- ScZr5Ni6 (Immm): DFT-r2SCAN ρ × λ (worst axis) 17.5 ×10⁻¹⁶ Ω m²
- Ti2Os3RuSi2 (Pn-3m): DFT-PBEsol formation energy per atom -0.72 eV per atom
- RbCuCl3 (C2/c), (001) facet, outermost layer Cl, subsurface Cu, from the bulk band edges: DFT-HSE06 surface ionization energy 8.45 eV
- Ba2Zn3Sb2O2 (I4/mmm): DFT-r2SCAN Ba 5p orbital occupancy per atom 5.9, E_F-referenced center of mass of the occupied Ba 5p partial DOS -13.18 eV, Zn 3d orbital occupancy per atom 10, E_F-referenced center of mass of the occupied Zn 3d partial DOS -7.60 eV, Sb 5s orbital occupancy per atom 1.8, E_F-referenced center of mass of the occupied Sb 5s partial DOS -9.47 eV
- C18H13N5 (P-1): r2SCAN+rVV10 hole mass 10° off the a-axis 8.7 m₀, hole effective mass at 19° from the normal to the ac plane 18 m₀
- MgAgZnGa2 (Cmcm): DFT-r2SCAN ρ × λ (worst axis) 16.1 ×10⁻¹⁶ Ω m²
- CaTi2O5 (P-1): SevenNet-0 (machine-learned potential) formation energy per atom -3.13 eV per atom
- Li3TaO4(010) covered by Sn(110): r2SCAN+rVV10 (remark: this method failed a lab check: work of separation) separation work 0.34 J/m^2
- KLiPtBr6 (P312): r2SCAN+rVV10 average Bader volume per K atom 22.3 Å³, average Bader volume per Li atom 3.7 Å³, average Bader volume per Pt atom 16.1 Å³, average Bader volume per Br atom 37.3 Å³
- Gd3NiAg2 (P4/mmm): DFT-PBEsol bulk modulus B_0 74 GPa
- LaLiCdAs2 (P3m1): DFT (LDA) volume 22.5 Å³ per atom
- cubic Laves phase LaIr2: DFT-HSE06 volume 18.8 Å³ per atom [experiment: volume 18.92 Å³/atom (diffraction)]
- YPt2Zn9 (I41/amd): DFT-r2SCAN unscreened Drude plasma energy 3.29 eV, minimum unscreened plasma energy over polarizations 3.04 eV, energy of the lowest plasmon mode 12.91 eV, plasmonic quality factor −ε_1/ε_2 at 633 nm 0.35, solar absorptance at zero transmittance 34 %, T_lum (film thickness 10 nm) 22 %
- Cs2Tl3F5 (C2/m): r2SCAN shifted to the HSE06 gap n_a(589 nm) 1.86, n(589 nm, E ⊥ ab) 1.89, n_b(589 nm) 1.92
- CaAgZn2Ga2 (P-3m1): DFT-r2SCAN volume-normalized absorption cross section of a small nanosphere in water (400–700 nm) 16 μm²/μm³, volume-normalized absorption cross section of a small nanosphere in water (700–1350 nm) 4.7 μm²/μm³
- K3LaF7 (Cm): DFT-r2SCAN magnetic moment per atom 0.09 μB/atom
- AuSiAs (C2), positive charge carriers (holes): r2SCAN+SOC (remark: The undoped crystal's own electrons and holes change the coefficient by 10 μV/K or more up to 10¹⁸ per cm³ at 600 K and up to 10¹⁹ at 900 K, and the second set's often at heavier doping and lower temperature too. Those values hang on the gap, and on giving electrons and holes the same relaxation time. r2SCAN usually makes a gap too narrow. HSE06 gives these bands a gap of 0.78 eV) highest power factor normalised by the relaxation time at 300 K with a Seebeck coefficient of magnitude no less than 100 microvolts per K 21 ×10¹⁰ W/(m K² s)
- LiPtCrO4 (P4122): r2SCAN+U bulk modulus B_0 128 GPa
- TaMnFe (Imma): DFT-r2SCAN volume magnetization μ_0M 1.07 T, spin polarization P at the Fermi energy 3 %
- Ba2LaO3F (P4/nmm): DFT-PBEsol computed smallest direct gap 2.489 eV
- Ga4SiO8 (C2/m): DFT-r2SCAN aa component of the lattice thermal conductivity tensor at 300 K (BTE with r2SCAN force constants) 7.59 W m⁻¹ K⁻¹, b-axis lattice thermal conductivity at 300 K from the Boltzmann transport equation with r2SCAN 16.26 W m⁻¹ K⁻¹, κ_L along c at 300 K (r2SCAN-BTE) 9.76 W m⁻¹ K⁻¹, thermal-conductivity-weighted median phonon mean free path at 300 K from r2SCAN BTE calculations 37.0 nm, isotopically pure average lattice thermal conductivity at 300 K (r2SCAN, BTE) 11.40 W m⁻¹ K⁻¹, r2SCAN BTE 4ph share of heat-carrying phonon scattering at T = 300 K 5.5 %
- YMgNi2Ga2 (P-3m1): DFT-r2SCAN magnitude of e²qQ/h at the Ga site 20.9 MHz, maximum gallium nuclear quadrupole resonance (NQR) frequency 10.5 MHz
- α-quartz SiO2 (P3221), Cu–Ga defect pair (Cu(i)–Ga(Si)): DFT-HSE06 μ_spin(q = +1) 1 Bohr magnetons, μ_spin(q = 0) 0 Bohr magnetons
- double perovskite Sr2YbNbO6, at 600 K: DFT-r2SCAN lattice heat conductivity 1.8 W m⁻¹ K⁻¹, lattice thermal conductivity κ_l in the absence of isotopic disorder 1.8 W m⁻¹ K⁻¹, lattice contribution to the thermal conductivity with 100 nm grains 1.6 W m⁻¹ K⁻¹, lattice thermal diffusivity 0.63 mm²/s, constant-volume volumetric heat capacity ρc_v 2.84 MJ/(m³ K), anharmonic linewidth/frequency (heat-capacity-weighted, %) 7.4